crystal  symmetry  theory  incompressibility [GPa]  observed
tetragonal Al5CuFe4  P4/mmm  EAM (force field)  72  -
orthorhombic Cu2PrSi  Cmcm  r2SCAN  98  -
Zr4MoAl3  I4/mmm  PET-OMat-S (machine-learned potential)  111  -
tetragonal BeGeLi2S4  I-4  r2SCAN  52  -
In3AuAl3Ge2  P-62m  HSE06  71  -
C40 vanadium disilicide  P6222  r2SCAN  188  bulk modulus 167.2 GPa (single crystal, Hill average of measured single-crystal elastic constants)
Cs2SiF6  Fm-3m  r2SCAN  20  -
tetragonal BeHgSe4Sn  I-4  PBEsol  38  -
orthorhombic Sn3TaTi12  Pmmm  r2SCAN  116  -
CGeTi2 MAX phase  -  r2SCAN  166  bulk modulus 211 GPa (298 K, compression)
Zr8O3N  C2/m  r2SCAN  171  -
rhombohedral Hg3Mg2STe4  R3m  PBEsol  41  -
monoclinic CoGe  C2/m  r2SCAN  169  -
L12 yttrium trialuminide  -  r2SCAN  82  -
rutile MgF2  P42/mnm  r²SCAN+rVV10  108  bulk modulus 97.1 GPa (rutile, single crystal, 298 K, isothermal, pressure derivative fixed at 5.1, high-pressure X-ray diffraction)
CuAu-ordered CuInS2  P-4m2  LDA  82  CuInS2 (chalcopyrite, I-42d): bulk modulus 71.1 GPa
trigonal AgGa2NaO4  P-3m1  r2SCAN  146  -
orthorhombic Ca2Rh2Sn  Immm  r2SCAN  80  -
tetragonal AsHfP  P4/nmm  r2SCAN  128  -
rhombohedral GdOPZn  R-3m  r2SCAN  106  -
rhombohedral B3InO9Sr3  R-3  r2SCAN  89  -
Pd2AuCuSn4  P-3m1  PBEsol  107  -
Sr3VSi2O8  P-3m1  r²SCAN+U  110  -
monoclinic Ag2GeS3  P21/c  r2SCAN  39  -
tetragonal N4TaZr4  I4/m  r²SCAN+rVV10  249  -
triclinic La5LiN10OSi4  P1  r2SCAN  143  -
YPd2Si2  I4/mmm  r2SCAN  142  -
Sc3PtNi2  P4/mmm  PBEsol  129  -
fluorite-type cobalt disilicide  Fm-3m  PBEsol  196  CoSi2 (Fm-3m): bulk modulus 158 GPa (298 K, 660 Å film on Si(100), from fitted C11 and C12, Brillouin scattering)
monoclinic La2S4SrY  P2/m  r2SCAN  78  -
tetragonal HfSe  I41md  r2SCAN  138  -
triple perovskite NiO9Sr3Ta2  -  r²SCAN+U  164  -